crystal & symmetry & method & remark & result & expt. \\
\hline
orthorhombic Mo2SrO5 & No. 51 & r²SCAN & - & maximum local magnetic moment 0.36 Bohr magnetons; μ_0M_s 0.00 T; magnitude of the spin polarization at the Fermi level 0.00 %; energy advantage of parallel spin alignment over the best alternative arrangement -9 meV per magnetic atom & - \\
cubic MnTlCl3 & - & r²SCAN+U+rVV10 & - & maximum local magnetic moment 4.42 Bohr magnetons; μ_0M_s 0.00 T; energy advantage of parallel spin alignment over the best alternative arrangement -49 meV per magnetic atom & MnTlCl3 (phase not stated): ordered moment = 4.7 μB (for Mn, 4.2 K, neutron diffraction) \\
Co2HfGa & Fm-3m & r²SCAN & - & maximum local magnetic moment 1.21 Bohr magnetons; μ_0M_s 0.00 T; magnitude of the spin polarization at the Fermi level 0.00 %; energy advantage of parallel spin alignment over the best alternative arrangement -54 meV per magnetic atom & saturation moment per atom = 0.15 μB \\
CrRuSbO7 & P-1 & r²SCAN+U+rVV10 & the magnetic order is undecided & maximum local magnetic moment 2.16 Bohr magnetons; μ_0M_s 0.00 T; magnitude of the spin polarization at the Fermi level 0.00 %; energy advantage of parallel spin alignment over the best alternative arrangement -6 meV per magnetic atom & - \\
trigonal Nb2ZrTe6 & No. 162 & r²SCAN+D4 & the magnetic order is undecided & maximum local magnetic moment 0.41 Bohr magnetons; μ_0M_s 0.00 T; magnitude of the spin polarization at the Fermi level 0.00 %; energy advantage of parallel spin alignment over the best alternative arrangement -4 meV per magnetic atom & - \\
triclinic Cr7Gd8O24 & No. 2 & r²SCAN & the magnetic order is undecided & maximum local magnetic moment 6.85 Bohr magnetons; μ_0M_s 0.74 T; energy advantage of parallel spin alignment over the best alternative arrangement -16 meV per magnetic atom & - \\
monoclinic SnMnCu2O4 & No. 12 & r²SCAN+U & - & maximum local magnetic moment 4.24 Bohr magnetons; μ_0M_s 0.00 T; energy advantage of parallel spin alignment over the best alternative arrangement -5.5 meV per magnetic atom & - \\
rhombohedral MoGaNa2O4 & No. 166 & r²SCAN+U & - & maximum local magnetic moment 1.67 Bohr magnetons; μ_0M_s 0.00 T; energy advantage of parallel spin alignment over the best alternative arrangement -305 meV per magnetic atom & - \\
hexagonal MoBr3 & No. 193 & r²SCAN+U+rVV10 & - & maximum local magnetic moment 2.25 Bohr magnetons; μ_0M_s 0.00 T; energy advantage of parallel spin alignment over the best alternative arrangement -128 meV per magnetic atom & - \\
orthorhombic FeLuC2 & No. 38 & GGA-PBEsol & - & maximum local magnetic moment 0.80 Bohr magnetons; μ_0M_s 0.24 T; magnitude of the spin polarization at the Fermi level 25 %; energy advantage of parallel spin alignment over the best alternative arrangement 16 meV per magnetic atom & - \\
orthorhombic RuNi2Na3O6 & No. 70 & r²SCAN+U & - & maximum local magnetic moment 1.66 Bohr magnetons; μ_0M_s 0.00 T; energy advantage of parallel spin alignment over the best alternative arrangement -48 meV per magnetic atom & - \\
L21 AlTiFe2 & - & r²SCAN & - & maximum local magnetic moment 0.79 Bohr magnetons; μ_0M_s 0.23 T; magnitude of the spin polarization at the Fermi level 93 %; energy advantage of parallel spin alignment over the best alternative arrangement 26 meV per magnetic atom & AlTiFe2 (phase not stated): saturation moment per atom = 0.0275 μB (4.2 K) \\
monoclinic Mn4N3 & No. 12 & r²SCAN & - & maximum local magnetic moment 3.27 Bohr magnetons; μ_0M_s 0.00 T; magnitude of the spin polarization at the Fermi level 0.00 %; energy advantage of parallel spin alignment over the best alternative arrangement -277 meV per magnetic atom & - \\
orthorhombic Mn5MoC2 & No. 65 & r²SCAN & - & maximum local magnetic moment 2.93 Bohr magnetons; μ_0M_s 1.12 T; magnitude of the spin polarization at the Fermi level 21 % & - \\
tetragonal Pb8Pd8CoZr8Li & No. 111 & r²SCAN & - & maximum local magnetic moment 1.81 Bohr magnetons; μ_0M_s 0.00 T; magnitude of the spin polarization at the Fermi level 0.00 %; energy advantage of parallel spin alignment over the best alternative arrangement -7.3 meV per magnetic atom & - \\
orthorhombic V4Ta2O9 & No. 60 & r²SCAN+U & - & maximum local magnetic moment 2.10 Bohr magnetons; μ_0M_s 0.00 T; energy advantage of parallel spin alignment over the best alternative arrangement -239 meV per magnetic atom & - \\
trigonal Ga5Cr3Sr & No. 156 & r²SCAN & - & maximum local magnetic moment 3.50 Bohr magnetons; μ_0M_s 0.00 T; magnitude of the spin polarization at the Fermi level 0.00 %; energy advantage of parallel spin alignment over the best alternative arrangement -243 meV per magnetic atom & - \\
tetragonal VZrSi & No. 129 & r²SCAN & the magnetic order is undecided & maximum local magnetic moment 0.32 Bohr magnetons; μ_0M_s 0.00 T; magnitude of the spin polarization at the Fermi level 0.00 %; energy advantage of parallel spin alignment over the best alternative arrangement 0.0 meV per magnetic atom & - \\
hexagonal NiCo2Er4Si3I & No. 187 & r²SCAN & 4f moments left out; the magnetic order is undecided & maximum local magnetic moment 0.77 Bohr magnetons; μ_0M_s 0.00 T; magnitude of the spin polarization at the Fermi level 0.00 %; energy advantage of parallel spin alignment over the best alternative arrangement -2 meV per magnetic atom & - \\
tetragonal IrCs3F7 & No. 127 & r²SCAN & the magnetic order is undecided & maximum local magnetic moment 0.51 Bohr magnetons; μ_0M_s 0.05 T; energy advantage of parallel spin alignment over the best alternative arrangement 0.0 meV per magnetic atom & - \\
trigonal IrNa2F6 & No. 162 & r²SCAN & - & maximum local magnetic moment 0.52 Bohr magnetons; μ_0M_s 0.00 T; energy advantage of parallel spin alignment over the best alternative arrangement -2 meV per magnetic atom & - \\
tetragonal VSnO4 & No. 109 & r²SCAN+U & - & maximum local magnetic moment 0.84 Bohr magnetons; μ_0M_s 0.00 T; energy advantage of parallel spin alignment over the best alternative arrangement -1 meV per magnetic atom & - \\
triclinic La2CuO6 & No. 2 & r²SCAN+U+rVV10 & - & maximum local magnetic moment 0.59 Bohr magnetons; μ_0M_s 0.00 T; energy advantage of parallel spin alignment over the best alternative arrangement -164 meV per magnetic atom & - \\
rhombohedral Al4Co2Fe & No. 166 & r²SCAN & - & maximum local magnetic moment 2.31 Bohr magnetons; μ_0M_s 0.33 T; magnitude of the spin polarization at the Fermi level 54 %; energy advantage of parallel spin alignment over the best alternative arrangement 11.6 meV per magnetic atom & - \\